Calculated properties

Q: What does HSE06 hybrid DFT give for K3InP2 (Ibam)?
A: The calculated smallest direct band-gap energy Eg,dir is 1.65 eV.

Q: What does DFT (PBE) give for MnRh2Be (P4/mmm)?
A: The volume is 12.1 A^3/atom.

Q: What does DFT (PBEsol) give for TiSiC2 (P-4m2) (+1% biaxial strain in the (110) plane)?
A: The B0 is 185 GPa.

Task: estimate the r2SCAN meta-GGA result for Ag3Cd2 (P-3m1).
Answer: magnetization M 0.00 μ_B/atom

Task: estimate the r2SCAN result for the 4H polytype of SiC containing 10^20.5 Al dopant atoms/cm³ after 2200 °C growth in a 10^−1 bar hydrogen ambient with anion share 0.5 followed by annealing at 1200 °C (remark: hydrogen from H2 or its compound with the anion, whichever gives it the lower chemical potential).
Answer: log₁₀ of the hole density in cm⁻³ 20.50, acceptor level measured from the valence-band edge 0.160 eV and μ − μ_sat -0.0795 eV

Task: estimate the r2SCAN, static, by perturbation theory result for ScO(OH) (R3m).
Answer: powder-averaged static SHG coefficient 3.77 pm/V and largest zero-frequency second-harmonic coefficient d for co-polarized fields 6.14 pm/V

Task: estimate the r2SCAN meta-GGA result for Na3AlF6 (Fm-3m).
Answer: magnetization M 0.00 μ_B/atom

Q: What does r2SCAN+rVV10 give for LaIn3 (Pm-3m)?
A: The volumetric mass density is 7.55 g/cm3, the formation energy ΔEcp relative to the most competing phases is -41 meV/atom, the cohesive energy is 3.64 eV atom⁻¹ and the N(EF) is 0.57 per eV per atom.

Task: estimate the r2SCAN meta-GGA result for K2NiH6 (Fm-3m).
Answer: volume 13.8 A^3/atom

Q: What does r2SCAN meta-GGA give for Pb2ScSbO6 (R3)?
A: The CBM effective mass is 0.97 m₀.

Q: What does HSEsol give for Rb2AlS2I (C2/m)?
A: The magnetization M is 0.00 μ_B/atom.

Task: estimate the Boltzmann equation in r2SCAN result for CuTh5PO9 (P-3m1) (temperature: 300).
Answer: average lattice thermal conductivity at 300 K from the Boltzmann transport equation with r2SCAN 7.73 W/m-K, mean relative phonon linewidth at 300 K (r2SCAN) 1.9 % and fractional contribution of intermode tunnelling to κph at T = 300 K from the phonon Boltzmann equation in r2SCAN 16 %

Task: estimate the r2SCAN+U+rVV10 result for MnBrCl (P2_12_12_1).
Answer: magnetization M 0.00 μ_B/atom

Q: What does r2SCAN meta-GGA give for CaGaO (P4/nmm)?
A: The volume is 16.5 A^3/atom.

Q: What does WC give for NaLi2As (Fm-3m)?
A: The calculated minimum vertical band gap is 1.613 eV.

Task: estimate the r2SCAN meta-GGA result for BiAuO3 (Pnma) (temperature: 300).
Answer: four-phonon scattering rate of heat-carrying phonons normalized to their total rate at 300 K (Boltzmann equation, r2SCAN functional) 9 % and mean free path above which phonons carry half of the heat at 300 K (Boltzmann transport, r²SCAN) 34.9 nm

Task: estimate the MACE-MPA-0 (machine-learned potential) result for the Sc2O3 (11-20) surface (R-3) (5.4 Å film).
Answer: surface energy 1.18 J m-2

Task: estimate the LAK result for TiWRuC (P-6m2) (remark: doubtful: it includes the strain energy of another functional's geometry).
Answer: formation energy -0.35 eV atom⁻¹

Q: What does AM05 give for ZnSe (at 0.5 GPa)?
A: The volume is 22.2 A^3/atom.
In experiments on ZnSe (F-43m) at ambient pressure, the volume is 22.55 Å³/atom (diffraction).

Q: What does r2SCAN meta-GGA give for Ag3B6O10I (R3m)?
A: The volume is 12.1 A^3/atom.
In experiments on Ag3B6O10I (Pnma), the volume is 13.04 Å³/atom (293 K, diffraction).

Q: What does DFT (PBE) give for LiScIrSb (F-43m)?
A: The volumetric mass density is 9.05 g/cm3, the formation energy ΔEcp relative to the most competing phases is -10 meV/atom and the cohesive energy is 4.72 eV atom⁻¹.

Q: What does DFT (PBEsol) give for InSe (Fm-3m) (on the lattice of InTe)?
A: The mean NN distance is 3.080 Å and the mean Se-site bond distance (CN = 6) is 3.080 Å.

Task: estimate the PBE+D3 result for antifluorite Li2O (+1.2% biaxial strain in the (111) plane).
Answer: strain energy per atom 1.205 meV/atom and mean in-plane stress σ∥ (positive = tensile) 2.243 GPa

Q: What does r2SCAN meta-GGA give for YZrAs2 (R-3m)?
A: The volume is 22.2 A^3/atom.

Task: estimate the PBEsol, harmonic result for Li2PdH6 (Fm-3m).
Answer: PBEsol frequency of the lowest zone-center optical mode (imaginary given as negative) 203 1/cm, GGA-PBEsol frequency of the top Gamma-point phonon excluding the LO shift 1979 1/cm, lowest cell-doubling zone-boundary phonon frequency from PBEsol (imaginary frequencies given as negative) 74 1/cm, PBEsol frequency of the most unstable phonon mode (negative, or 0 if no mode is unstable) 0 1/cm, upper edge of the PBEsol phonon spectrum 1983 1/cm and ⟨ωph⟩ from PBEsol 756 1/cm

Task: estimate the r2SCAN, from the optical spectrum result for SrAu2Ga2 (P4/nmm).
Answer: Drude plasma frequency 5.23 eV

Q: What does r2SCAN+U give for Tl3Cr(O2)4 (I-42m)?
A: The calculated bandgap is 1.82 eV.

Q: What does r2SCAN meta-GGA give for LuCoSi (P-62m)?
A: The volumetric mass density is 8.94 g/cm3, the formation energy ΔEcp relative to the most competing phases is 87 meV/atom, the cohesive energy is 5.20 eV atom⁻¹ and the N(EF) is 0.25 per eV per atom.

Q: What does DFT (PBEsol) give for La4AsP3 (Pm-3m)?
A: The volumetric mass density is 5.533 g/cm3, the mean NN distance is 3.005 Å, the unit-cell parameter a is 6.010 Å, the mean separation ⟨d⟩ between phosphorus and its 6 closest neighbors is 3.005 Å and the mean separation ⟨d⟩ between arsenic and its 6 closest neighbors is 3.005 Å.

Q: What does DFT (PBE) give for rock-salt HfC (+1.5% shear strain between [001] and [110])?
A: The wavenumber of the lowest-lying optical phonon at the Brillouin zone centre (negative if imaginary) is 418.5 1/cm.

Q: What does r2SCAN, of the electrons alone, at long wavelengths give for RhSbTe (P213)?
A: The optical index n is 4.830 and the birefringence magnitude is 0.000.

Task: estimate the GFN1-xTB (tight binding) result for Ga2AsP (P-4m2) (3 + 3 superlattice).
Answer: volume 23.2 A^3/atom